Calculations on PbSe2O5 in P21/c with r²SCAN yield an isochoric heat capacity (50 K) of 52.0 J/(mol K), an isochoric heat capacity (100 K) of 92.0 J/(mol K), an isochoric heat capacity (200 K) of 135.2 J/(mol K), an isochoric heat capacity (298 K) of 158.4 J/(mol K), an isochoric heat capacity (600 K) of 185.6 J/(mol K) and an isochoric heat capacity (1000 K) of 194.4 J/(mol K).

Calculations on Co$_7$Sn$_8$ in P2/m, monoclinic with r²SCAN yield an energy above hull of 80 meV/atom, a cohesive energy of 3.86 eV/atom, a states at Fermi level of 0.37 per eV per atom, an unenhanced Sommerfeld coefficient of 13.1 mJ/(mol K²), a density of 8.80 g/cm³ and a formation energy with spin-orbit coupling of 0.082 eV/atom.

In experiments on GaN (P63mc), the linear thermal expansion coefficient is 5.59 10⁻⁶/K (hexagonal, used for in-plane mismatch), the heat capacity is 36.8 J/(mol K) (wurtzite, 300 K) and the standard entropy is 36.5 J/(mol K) (powder, 298 K, heat-capacity calorimetry). Calculations on gallium mononitride (GaN) with PET-OMAD-S (machine-learned potential) yield a mean linear thermal expansion coefficient at 300 K of 4.124 10⁻⁶/K, a mean Grüneisen parameter at 300 K of 0.861, a heat capacity at constant pressure at 300 K of 35.96 J/(mol K) and an entropy at 298.15 K of 33.86 J/(mol K).

Calculations on MnRh$_7$ in Fm$\bar{3}$m, cubic with r²SCAN yield an energy above hull of 0.0 meV/atom, a cohesive energy of 5.29 eV/atom, a states at Fermi level of 1.06 per eV per atom, an unenhanced Sommerfeld coefficient of 20.08 mJ/(mol K²) and a density of 11.72 g/cm³.

With r²SCAN, we obtain for BaZn$_2$Ga in Amm2, orthorhombic an energy above hull of 59 meV/atom, a cohesive energy of 2.27 eV/atom, a states at Fermi level of 0.45 per eV per atom, an unenhanced Sommerfeld coefficient of 4.24 mJ/(mol K²) and a density of 5.88 g/cm³.

Calculations on PdTeS in C2/m, monoclinic with r²SCAN yield an energy above hull of 38 meV/atom, a cohesive energy of 3.41 eV/atom, a states at Fermi level of 0.32 per eV per atom, an unenhanced Sommerfeld coefficient of 2.25 mJ/(mol K²), a density of 6.52 g/cm³ and a formation energy with spin-orbit coupling of -0.297 eV/atom.

With PBEsol+DMFT, we obtain for TaCrIr$_6$ in P4/mmm, tetragonal an electronic heat capacity coefficient γ of 34.984 mJ/(mol K²).

With PBEsol+DMFT, we obtain for V4SiSb2 in I4/mcm an electronic heat capacity coefficient γ of 22.225 mJ/(mol K²).

In the lab, PbO (P4/nmm) shows a standard entropy of 65.3 J/(mol K) (litharge, tetragonal, B10 type, 298 K). Calculations on α-PbO in P4/nmm with r²SCAN+rVV10 yield a vibrational entropy (50 K) of 12.0 J/(mol K), a vibrational entropy (100 K) of 26.4 J/(mol K), a vibrational entropy (200 K) of 49.0 J/(mol K), a vibrational entropy (298 K) of 65.6 J/(mol K), a vibrational entropy (600 K) of 98.2 J/(mol K) and a vibrational entropy (1000 K) of 123.0 J/(mol K).

With r²SCAN+U, we obtain for MnSe$_2$O$_5$ in Pbcn, orthorhombic an isochoric heat capacity (50 K) of 35.2 J/(mol K), an isochoric heat capacity (100 K) of 78.4 J/(mol K), an isochoric heat capacity (200 K) of 128.8 J/(mol K), an isochoric heat capacity (298 K) of 155.2 J/(mol K), an isochoric heat capacity (600 K) of 184.8 J/(mol K) and an isochoric heat capacity (1000 K) of 193.6 J/(mol K).

With r²SCAN, we obtain for K$_3$O(NO$_2$) in I4cm, tetragonal a vibrational entropy (50 K) of 31.5 J/(mol K), a vibrational entropy (100 K) of 89.6 J/(mol K), a vibrational entropy (200 K) of 174.3 J/(mol K), a vibrational entropy (298 K) of 231.0 J/(mol K), a vibrational entropy (600 K) of 339.5 J/(mol K) and a vibrational entropy (1000 K) of 424.2 J/(mol K).

With r²SCAN, we obtain for V$_6$RuRh in Cmmm, orthorhombic an energy above hull of 38 meV/atom, a cohesive energy of 5.29 eV/atom, a states at Fermi level of 0.75 per eV per atom, an unenhanced Sommerfeld coefficient of 14.08 mJ/(mol K²) and a density of 8.02 g/cm³.

With r²SCAN, we obtain for V$_3$CoRh$_6$ in P2$_1$/m, monoclinic an energy above hull of 37 meV/atom, a cohesive energy of 5.49 eV/atom, a states at Fermi level of 0.77 per eV per atom, an unenhanced Sommerfeld coefficient of 18.1 mJ/(mol K²) and a density of 10.37 g/cm³.

With r²SCAN, we obtain for Ca$_{12}$Ag$_6$Sn in Im$\bar{3}$, cubic an energy above hull of 55 meV/atom, a cohesive energy of 2.68 eV/atom, a states at Fermi level of 0.74 per eV per atom, an unenhanced Sommerfeld coefficient of 33.1 mJ/(mol K²), a density of 3.59 g/cm³ and a formation energy with spin-orbit coupling of -0.283 eV/atom.

With PBEsol+DMFT, we obtain for VPtGa in I4mm, tetragonal an electronic heat capacity coefficient γ of 8.031 mJ/(mol K²).

Calculations on Pd8In2Se in P4/mmm with r²SCAN yield an energy above hull of 0.0 meV/atom, a cohesive energy of 4.10 eV/atom, a states at Fermi level of 0.29 per eV per atom, an unenhanced Sommerfeld coefficient of 7.6 mJ/(mol K²) and a density of 10.75 g/cm³.

Calculations on Mn$_2$SiGe in P2$_1$, monoclinic (-0.8% (001) biaxial strain) with PBEsol+DMFT yield an electronic heat capacity coefficient γ of 25.404 mJ/(mol K²).

Calculations on TiW in Pmmn with r²SCAN yield an energy above hull of 52 meV/atom, a cohesive energy of 6.33 eV/atom, a states at Fermi level of 0.98 per eV per atom, an unenhanced Sommerfeld coefficient of 4.62 mJ/(mol K²), a density of 11.83 g/cm³ and a formation energy with spin-orbit coupling of 0.011 eV/atom.

Calculations on YScIr in Pnma, orthorhombic with r²SCAN yield an energy above hull of 0.0 meV/atom, a cohesive energy of 5.94 eV/atom, a states at Fermi level of 0.77 per eV per atom, an unenhanced Sommerfeld coefficient of 5.43 mJ/(mol K²), a density of 8.21 g/cm³ and a formation energy with spin-orbit coupling of -0.842 eV/atom.

Calculations on Ni$_3$Ir in Pm$\bar{3}$m, cubic with r²SCAN yield an energy above hull of 51 meV/atom, a cohesive energy of 5.23 eV/atom, a states at Fermi level of 1.36 per eV per atom, an unenhanced Sommerfeld coefficient of 12.84 mJ/(mol K²), a density of 13.13 g/cm³ and a formation energy with spin-orbit coupling of 0.033 eV/atom.

With PBEsol, we obtain for CO2 in Pna21 a lowest optical phonon at the zone centre (negative if imaginary) of 265.4 cm⁻¹, a mean linear thermal expansion coefficient at 300 K of 4.917 10⁻⁶/K, a mean Grüneisen parameter at 300 K of 0.803, a heat capacity at constant pressure at 300 K of 34.29 J/(mol K) and an entropy at 298.15 K of 22.494 J/(mol K).

Calculations on Rh2Cm5O12 in C2/m with r²SCAN yield an energy above hull of 0.0 meV/atom, a cohesive energy of 6.04 eV/atom, a states at Fermi level of 0.35 per eV per atom, an unenhanced Sommerfeld coefficient of 1.01 ×10⁻⁴ k_B/K per atom, a density of 10.22 g/cm³ and a net moment of 32 μB per formula unit.

Calculations on ZrCrMn in Pm with r²SCAN yield an energy above hull of 59 meV/atom, a cohesive energy of 4.16 eV/atom, a states at Fermi level of 0.69 per eV per atom, an unenhanced Sommerfeld coefficient of 4.86 mJ/(mol K²) and a density of 6.60 g/cm³.

Calculations on B2 TiPt with r²SCAN yield an energy above hull of 172 meV/atom, a cohesive energy of 6.02 eV/atom, a states at Fermi level of 1.24 per eV per atom, an unenhanced Sommerfeld coefficient of 5.86 mJ/(mol K²), a density of 12.77 g/cm³ and a formation energy with spin-orbit coupling of -0.825 eV/atom.

With r²SCAN, we obtain for La$_4$AgSn$_8$ in Pmm2, orthorhombic an energy above hull of 24 meV/atom, a cohesive energy of 4.10 eV/atom, a states at Fermi level of 0.43 per eV per atom, an unenhanced Sommerfeld coefficient of 13.3 mJ/(mol K²), a density of 7.07 g/cm³ and a formation energy with spin-orbit coupling of -0.666 eV/atom.

With r²SCAN, we obtain for Li$_2$Al$_2$Si$_3$O$_{10}$·2H$_2$O in Fdd2, orthorhombic a vibrational entropy (50 K) of 21 J/(mol K), a vibrational entropy (100 K) of 83 J/(mol K), a vibrational entropy (200 K) of 218 J/(mol K), a vibrational entropy (298 K) of 338 J/(mol K), a vibrational entropy (600 K) of 623 J/(mol K) and a vibrational entropy (1000 K) of 874 J/(mol K).

With PBEsol+DMFT, we obtain for Zr$_6$MoW$_3$ in Amm2, orthorhombic an electronic heat capacity coefficient γ of 35.19 mJ/(mol K²).

With r²SCAN, we obtain for TaMoAs$_2$ in Imm2, orthorhombic a lowest optical phonon at the zone centre (negative if imaginary) of 124.8 cm⁻¹, a mean linear thermal expansion coefficient at 300 K of 6.338 10⁻⁶/K, a mean Grüneisen parameter at 300 K of 1.565, a heat capacity at constant pressure at 300 K of 94.20 J/(mol K) and an entropy at 298.15 K of 119.48 J/(mol K).

With r²SCAN, we obtain for Sr2Au3Zn4Bi in P-4m2 an energy above hull of 82 meV/atom, a cohesive energy of 2.69 eV/atom, a states at Fermi level of 0.39 per eV per atom, an unenhanced Sommerfeld coefficient of 9.1 mJ/(mol K²), a density of 9.13 g/cm³ and a formation energy with spin-orbit coupling of -0.490 eV/atom.

Calculations on Pt$_4$NiCu$_5$ in P4/mmm, tetragonal (-1% (001) biaxial strain) with PBEsol+DMFT yield an electronic heat capacity coefficient γ of 27.44 mJ/(mol K²).

With LDA, we obtain for Hf3TaN in Pm-3m a lowest optical phonon at the zone centre (negative if imaginary) of 121.3 cm⁻¹, a mean linear thermal expansion coefficient at 300 K of 5.302 10⁻⁶/K, a mean Grüneisen parameter at 300 K of 1.366, a heat capacity at constant pressure at 300 K of 112.80 J/(mol K) and an entropy at 298.15 K of 169.15 J/(mol K).

Calculations on amorphous Hf82Sc18 oxynitride with 24% N with r²SCAN+rVV10 (remark: a learned potential made the glass) yield a vibrational entropy at 300 K of 2.43 k_B per atom and a zero-point energy of 67.5 meV/atom.